Calculated properties

- Bi4As2Se3 [P-3m1]: r²SCAN+rVV10, quasi-harmonic to first order, at constant pressure, with the electrons' part, if any CP (r²SCAN, T = 300 K) 224.1 J/(mol K)
- ZnGeN2 [I-42d]: DFT-r2SCAN 300 K volume 11.42 Å³/atom, ρ(300 K) 6.03 g/cm³, static bulk modulus 187 GPa, bulk modulus at 0 K 182 GPa, bulk modulus at 300 K 181 GPa, Cp(300 K) 71.2 J/(mol K) [observed: ZnGeN2 (Pna21): volume = 11.40 Å³/atom (diffraction)]